Simulation summary

1. ScAlTa2O8 (P2/m): hybrid DFT (HSE06) theoretical smallest valence-to-conduction band gap at the same k-point 3.870 eV
2. CuS (P63mc), -2.4% biaxial strain in the (0001) plane: DFT (PBEsol) electronic density of states near the Fermi level (within about 0.4 eV) 0.719 states/eV per atom, ⟨σ∥⟩ (tension positive) -2.596 GPa
3. SnZrO3 (P4mm), +1% strain applied along the [110] axis: DFT (PBEsol) electron band mass 0.34 m₀
4. Mg2WSe4 (P3m1): r2SCAN+rVV10 total magnetic moment per atom 0.00 μ_B/atom
5. orthorhombic LaMnO3: DFT (PBEsol) V/N 11.7 Å^3/atom [measured: volume = 12.14 Å³/atom (diffraction)]
6. CuAu-ordered CuInS2, H interstitial defect (H_i): r2SCAN with HSE06 band edges (0/1+) CTL above the VBM 1.11 eV, (0/1+) CTL below the CBM 0.01 eV, (1-/0) CTL above the VBM 1.12 eV, (1-/0) CTL below the CBM 0.00 eV
7. C12H13ClO (Cc): r2SCAN+rVV10 hole effective mass at 10° from the c* axis 4.2 m₀, hole band mass in a direction inclined at 10° to [100] 7.0 m₀, mh* (∥ b) 42 m₀
8. Na3Tl2NiO6 (C2/m): r2SCAN+U E above hull 51 meV atom⁻¹, calculated density 7.13 g/cm^3, formation energy E_f calculated with spin–orbit coupling (SOC) -1.245 eV atom⁻¹
9. Sr2AgSn5 (I4mm): DFT (r2SCAN) reflectivity at 450 nm 66 %, reflectivity at 550 nm 65 %, reflectivity at 633 nm 63 %, reflectivity at 650 nm 64 %
10. ZrS2I2 (P-1): r2SCAN+rVV10 me* (6° from [10−1]) 1.6 m₀, me* at 9° from b 3.6 m₀, me* (7° from [1−11]) 12 m₀
11. Sr2Au3Ga4Si2 (Cmmm): DFT (r2SCAN) formation energy per atom -0.51 eV atom⁻¹
12. C8H8O2Te2 (P-1), at 1.5 gigapascals: rVV10 electronic density of states near the Fermi level (within about 0.4 eV) 0.100 states/eV per atom